{"compound": "Ba5P9", "space_group": "Fdd2, No. 43", "method": "r2SCAN+rVV10", "mean Ba Bader volume [Å^3]": 27.4, "mean P Bader volume [Å^3]": 27.2}
{"compound": "TlRuO4", "space_group": "P2_1/c, No. 14", "method": "DFT (r2SCAN)", "calculated energy band gap [eV]": 0.60}
{"compound": "C11H10F2O2", "space_group": "P-1, No. 2", "method": "r2SCAN+rVV10", "conduction-band density-of-states effective mass [m0]": 5.5, "conduction band effective density of states Nc at 300 K [per cm³]": 3.2e+20, "ΔE to next CB [eV]": 0.00, "mh* [m0]": 2.6, "hole density-of-states effective mass [m0]": 5.2, "effective density of states at the valence band edge at 300 K [per cm³]": 3e+20}
{"compound": "Mg7Zn2Ga2", "space_group": "C2/m, No. 12", "method": "DFT (r2SCAN)", "mean Mg Bader volume [Å^3]": 9.3, "mean Zn Bader volume [Å^3]": 40.8, "mean Ga Bader volume [Å^3]": 33.9}
{"compound": "CsYMnI6", "space_group": "P312, No. 149", "method": "r2SCAN+U+rVV10", "Mn–I nearest-neighbor distance [Å]": 2.92, "Y–I nearest-neighbor distance [Å]": 3.02, "Cs–I nearest-neighbor distance [Å]": 3.78}
{"compound": "V5Si3N", "space_group": "P6_3/mcm, No. 193", "method": "DFT (r2SCAN)", "cell volume per atom [Å3/atom]": 11.8}
{"compound": "LiCmW2O8", "space_group": "P-1", "method": "DFT (r2SCAN)", "largest local spin moment inside an integration sphere [μ_B]": 6.46}
{"compound": "CsMnCl3", "space_group": "R-3m, No. 166", "system": "at a temperature of 300 K", "method": "r2SCAN+U+rVV10", "intragrain lattice thermal conductivity along a for a grain size of 100 nm [W/mK]": 0.63, "single-grain lattice thermal conductivity κl (b axis, 100 nm grain) [W/mK]": 0.63, "lattice thermal conductivity along the c axis within a single 100 nm grain [W/mK]": 0.87}
{"compound": "ordered SrZn2Al0.5Ga0.5Ge", "space_group": "Amm2, No. 38", "method": "DFT (r2SCAN)", "calculated energy band gap [eV]": 0.00}
{"compound": "Ta2AsP", "space_group": "Pmm2", "system": "2 + 2 superlattice", "method": "DFT-PBEsol", "heat of formation [eV per atom]": -0.79}
{"compound": "PrTiGe", "space_group": "P4/nmm, No. 129", "method": "DFT (r2SCAN)", "cell volume per atom [Å3/atom]": 23.1, "expt.": "volume 22.24 Å³/atom (diffraction)"}
{"compound": "MnTe", "space_group": "Pnma, No. 62", "method": "DFT (r2SCAN)", "Néel temperature TN [K]": 223, "mean-field estimate of the ordering temperature [K]": 563, "Weiss constant θ [K]": -1020, "bandwidth of the spin-wave dispersion [meV]": 63, "largest spin-wave velocity [km/s]": 19, "velocity of the slowest spin waves [km/s]": 12, "expt.": "MnTe (P63/mmc): Néel temperature 33.54 °C (ultrasonic attenuation); MnTe (phase not stated): Curie-Weiss temperature -690 K (hexagonal layer magnetic ion lattice)"}
{"compound": "LiBi", "space_group": "Pm-3m, No. 221", "method": "DFT (r2SCAN)", "remark": "doubtful", "relative total energy (P4/mmm phase taken as zero) [meV per atom]": 14.61}
{"compound": "ordered Ba1.5Sr0.5Si", "space_group": "Pmc2_1, No. 26", "method": "DFT (r2SCAN)", "G-modulus [GPa]": 12.4, "Young's modulus E [GPa]": 31.6, "Poisson coefficient": 0.28, "theoretical density [g/cc]": 4.10, "bulk modulus −V(∂P/∂V) [GPa]": 23.6, "universal anisotropy": 0.46}
{"compound": "W3Ni2N", "space_group": "P4_132, No. 213", "method": "DFT (r2SCAN)", "mean W Bader volume [Å^3]": 13.7, "mean Ni Bader volume [Å^3]": 11.8, "mean N Bader volume [Å^3]": 8.1}
{"compound": "Zn2Ni3O8", "space_group": "P6_3mc, No. 186", "system": "at a temperature of 600 K", "method": "r2SCAN+U", "phonon frequency below which 50% of the heat is carried [1/cm]": 79, "phonon frequency below which 90% of the heat is carried [1/cm]": 282}
{"compound": "Zr2TiAg", "space_group": "P4_2/mmc, No. 131", "method": "PET-MAD-S 1.6 (machine-learned potential)", "cell volume per atom [Å3/atom]": 19.7}
{"compound": "Na4WO5", "space_group": "P-1, No. 2", "method": "DFT (r2SCAN)", "heat of formation [eV per atom]": -2.17}
{"compound": "YZrB4", "space_group": "P6/mmm, No. 191", "method": "DFT (r2SCAN)", "n(Y 4d) per atom summed over filled states": 2.1, "normalized first moment of the occupied Y 4d projected density of states about EF [eV]": -2.65, "n(Zr 4d) per atom summed over filled states": 2.9, "normalized first moment of the occupied Zr 4d projected density of states about EF [eV]": -3.04, "n(B 2p) per atom summed over filled states": 2.5, "normalized first moment of the occupied B 2p projected density of states about EF [eV]": -3.56}
{"compound": "Sc2O3", "space_group": "R-3c, No. 167", "method": "hybrid DFT (HSE06)", "calculated energy band gap [eV]": 6.04, "expt.": "Sc2O3 (cubic, Ia-3): band gap 6.0 eV"}
{"compound": "Cs2Cd3ScF12", "space_group": "R-3m, No. 166", "method": "DFT (r2SCAN)", "current spin polarization [%]": -41}
{"compound": "C2F3N", "space_group": "Cmc2_1, No. 36", "system": "at a pressure of 3 GPa", "method": "DFT (LDA)", "cell volume per atom [Å3/atom]": 11.1}
{"compound": "CeZnPO", "space_group": "R-3m", "system": "S substituting for O, 1 in 8", "method": "DFT-PBEsol", "energy of substitution [eV]": 3.79}
{"compound": "CaScCu2Si2", "space_group": "P-3m1, No. 164", "method": "DFT (r2SCAN)", "absorptive part of the interband relative permittivity at 0.5 eV": 18, "absorptive part of the interband relative permittivity at 0.75 eV": 7.7, "absorptive part of the interband relative permittivity at 1 eV": 8.2, "absorptive part of the interband relative permittivity at 1.25 eV": 17, "absorptive part of the interband relative permittivity at 1.5 eV": 19, "absorptive part of the interband relative permittivity at 2 eV": 22}